Simulation summary

evGW0@r2SCAN gives MgGa2Se4 (magnesium gallium selenide) in Fd-3m a computed energy gap of 1.69 eV. When MgGa2Se4 (defect chalcopyrite-like, tetragonal, I-4) is measured, the band gap is 2.96 eV (powder, 300 K, UV-Vis-NIR diffuse reflectance).
r2SCAN predicts that AgPO4 in C2/c has an E_above_hull of 47 meV per atom, a cohesive energy (E_coh) of 4.33 eV per atom and a density ρ of 4.09 g/cm3.
r2SCAN gives Ba3Ag2Si2 in C2/m a bulk modulus of 32 GPa.
TM gives Y2ScSi6 in P6/mmm (remark: doubtful) an electronic DOS in a window of about ±0.2 eV centered on the Fermi energy of 0.583 states/eV per atom.
r2SCAN gives Ca2RuSn2 in C2/m (remark: metallic, and in good metals electrons carry most of the heat) a B/G of 2.03, a longitudinal elastic wave velocity (vl) of 4.25 km/s, a transverse sound velocity of 2.32 km/s, an average sound velocity of 2.58 km/s, a θD of 261 K and a glass limit of κ_lat of 0.57 W m⁻¹ K⁻¹.
r2SCAN+rVV10 predicts that Rb2Zn2SbAs in P-6m2 has a reflectivity at 450 nm of 32 %, a reflectivity at 550 nm of 33 %, a reflectivity at 633 nm of 31 % and a reflectivity at 650 nm of 30 %.
r2SCAN predicts that Li3FeCuH6 in R-3m has an E_above_hull of 48 meV per atom, a cohesive energy (E_coh) of 2.74 eV per atom and a density ρ of 2.61 g/cm3.
HSE06 predicts that NaMgAl2SbTe3 in Cm has a computed energy gap of 2.15 eV.
r2SCAN gives NbNi3 in Pmmn (-1% uniaxial strain parallel to [010]) a computed energy gap of 0.00 eV.
r2SCAN predicts that RbK3Po2 in P-4m2 (remark: doubtful) has a reciprocal of the direction-averaged inverse hole effective mass of 2.601 m0.
r2SCAN gives Zr8RhPd3 in P4/mmm an Eliashberg coupling constant λ of 0.50, a share of the total EPC constant due to the three lowest-frequency phonon branches of 18 %, a superconducting transition temperature of 0.89 K, a Tc^aniso of 1.1 K, a Tc (McMillan) of 1.0 K and a critical temperature Tc estimated with the Allen–Dynes equation of 1.0 K.
r2SCAN gives Ba2CaBiO6 in R-3 an absolute local spin moment on O including SOC of 0.16 μ_B and a total spin magnetization with SOC of 1.00 μB per formula unit.